Calculated properties

Q: What does GGA-PBEsol give for Y$_4$RuNi$_3$ intermetallic [No. 139]?
A: The calculated energy gap is 0.00 eV.

Q: What does WC give for Al$_2$AsSb [No. 115] (under biaxial strain of +2.4% in the (001) plane)?
A: The calculated energy gap is 0.59 eV.

Task: estimate the HSE result for Sc$_2$TaNbN$_4$ (scandium tantalum niobium nitride) [No. 160] (1/1 superlattice).
Answer: calculated energy gap 0.42 eV

Task: estimate the SCAN0 result for La$_5$AgSe$_8$ (lanthanum silver selenide) [No. 82].
Answer: calculated energy gap 3.12 eV

Q: What does r²SCAN give for hexagonal Ni$_2$In [No. 194]?
A: The calculated energy gap is 0.00 eV.

Task: estimate the r²SCAN result for Sr$_3$CaF$_8$ (strontium calcium fluoride) [No. 221].
Answer: calculated energy gap 7.52 eV

Task: estimate the HSE result for InGa$_2$AlP$_4$ (indium gallium aluminum phosphide) [No. 6].
Answer: calculated energy gap 2.04 eV

Q: What does HSE give for a random alloy of Sc1.875Al0.125O3 [Ia-3] (remark: The cell didn't keep the structure that is given, since the atoms of one kind of site moved 0.12 Å together, so its values are those of a distorted form)?
A: The calculated energy gap is 5.72 eV.

Task: estimate the PBE0+SOC result for Cd$_5$SSe$_3$Te [No. 160] (+2.4% strain along the [11$\bar{2}$0] axis, no transverse cell relaxation).
Answer: calculated energy gap 1.11 eV

Q: What does HSE give for RbVCl$_6$ (rubidium vanadium chloride) [No. 12]?
A: The calculated energy gap is 1.76 eV.

Q: What does HSE give for monoclinic Cs3Ca2US6 [C2/m]?
A: The calculated energy gap is 2.90 eV.

Task: estimate the HSE result for TlLa$_2$InO$_6$ (thallium lanthanum indium oxide) [No. 14].
Answer: calculated energy gap 2.94 eV

Task: estimate the TASK result for andalusite-type Al$_2$GeO$_5$.
Answer: calculated energy gap 5.89 eV

Q: What does HSE give for Na$_3$Ca$_2$PuO$_6$ (sodium calcium plutonium oxide) [No. 12]?
A: The calculated energy gap is 3.15 eV.

Task: estimate the MN15 result for RbAgSe (rubidium silver selenide) [No. 194].
Answer: calculated energy gap 2.28 eV

Task: estimate the r²SCAN result for Zr$_6$Fe$_6$Si$_2$P$_4$H [No. 38] (spin-paired calculation).
Answer: calculated energy gap 0.00 eV

Task: estimate the HSE result for Hf2Nb4C3 [C2/m].
Answer: calculated energy gap 0.00 eV

Task: estimate the DD-RSH-CAM with spin-orbit coupling result for BaCaGa$_4$O$_8$ (barium calcium gallium oxide) [No. 44].
Answer: calculated energy gap 6.79 eV

Q: What does HSE give for K$_2$Zn$_3$AlF$_{12}$ (potassium zinc aluminum fluoride) [No. 166]?
A: The calculated energy gap is 0.00 eV.

Q: What does DD-r2SCANH with spin-orbit coupling give for CuSi$_2$N$_3$ [No. 36]?
A: The calculated energy gap is 3.90 eV.

Task: estimate the AM05 result for HfNbMo$_2$N$_4$ (hafnium niobium molybdenum nitride) [No. 164] (P$\bar{3}$m1 atomic arrangement with 0% mixed pairs).
Answer: calculated energy gap 0.00 eV

Task: estimate the HSE result for Sr6Ir(CN2)2N3 [P21212].
Answer: calculated energy gap 1.71 eV

Task: estimate the HSE result for NiFeV$_4$O$_{12}$ (nickel iron vanadium oxide) [No. 5].
Answer: calculated energy gap 1.77 eV

Task: estimate the HSE result for Li$_2$RuH$_6$ (lithium ruthenium hydride) [No. 71].
Answer: calculated energy gap 2.16 eV

Q: What does DFT-LDA give for BaPdAu$_2$ intermetallic [No. 166]?
A: The calculated energy gap is 0.00 eV.

Q: What does TASK give for BaMgPF [No. 129]?
A: The calculated energy gap is 2.87 eV.

Task: estimate the HSE result for barium hexafluorophosphate [No. 1].
Answer: calculated energy gap 10.04 eV

Task: estimate the HSE result for Tl4CdHgSi2Se8 [P-42m] (on the lattice of Tl4CdHgSi2Te8).
Answer: calculated energy gap 1.69 eV

Task: estimate the GGA-PBEsol result for Hf2In2C [R-3m] (+1.5% biaxial strain in the (0001) plane).
Answer: calculated energy gap 0.00 eV

Task: estimate the HSE result for In$_2$CrTe$_4$ (indium chromium telluride) [No. 164].
Answer: calculated energy gap 0.00 eV

Task: estimate the PBEsol+DMFT result for FeCo$_3$Pd intermetallic [No. 11].
Answer: calculated energy gap 0.00 eV

Q: What does MS2 give for Nowotny–Juza lithium zinc nitride?
A: The calculated energy gap is 0.67 eV.
As measured, LiZnN (F-43m) has a band gap of 1.91 eV (at an unstated temperature).